Calculated properties

Cu2GeSe4 (space group I-42m) was studied in r2SCAN, where its volume equals 22.6 A^3/atom.

Within r²SCAN0, Ba8MnZr7O24 (space group Pm-3m) is found to have a volume of 14.3 A^3/atom.

Within HSE06, tetragonal TaNi (space group P4/nmm) (under biaxial strain of +0.75% in the (001) plane) is found to have a volume of 14.4 A^3/atom.

PbH3Br (space group Cmc21) was studied in PET-OMat-S+D3(BJ) (machine-learned potential), where its volume equals 18.8 A^3/atom.

trigonal WTaCo8Al2 (space group P3m1) was studied in EAM (force field), where its volume equals 13.2 A^3/atom.

monoclinic Mg5ZnO6 (space group C2/m) was studied in r2SCAN, where its volume equals 9.4 A^3/atom.

hexagonal RuNi3Si2 (space group P-6m2) was studied in PBEsol, where its volume equals 11.4 A^3/atom.

Experiment gives unstrained La2CuO4 (Cmce) a volume of 13.58 Å³/atom (diffraction). T′-La2CuO4 (under biaxial strain of +1% in the (001) plane) was studied in r2SCAN, where its volume equals 14.6 A^3/atom.

Within PET-OMAD-S (machine-learned potential), monoclinic ordered In0.75Ga0.25As0.25P0.25Sb0.5 (space group Cm) (under biaxial strain of -0.5% in the (001) plane) is found to have a volume of 28.8 A^3/atom.

Within HSE06, tetragonal Ta3AgAu (space group I4mm) is found to have a volume of 17.6 A^3/atom.

The random-alloy phase of VAlO3 (space group C2/c) was studied in r²SCAN+U, where its volume equals 9.3 A^3/atom.

Within r²SCAN+rVV10, trigonal NaMgHgSbTe (space group P3m1) is found to have a volume of 30.1 A^3/atom.

tetragonal Ni8Rh (space group I4/mmm) was studied in r2SCAN, where its volume equals 11.0 A^3/atom.

Within r²SCAN+U+rVV10, monoclinic MoB2O6 (space group P2_1) is found to have a volume of 11.9 A^3/atom.

Within rMS-RPBEl, monoclinic Rb2HOBr (space group P2_1/m) (uniaxial strain ε = +1% along [001]) is found to have a volume of 30.9 A^3/atom.

Within rVV10, orthorhombic C2N2Te3 (space group Pnma) is found to have a volume of 25.5 A^3/atom.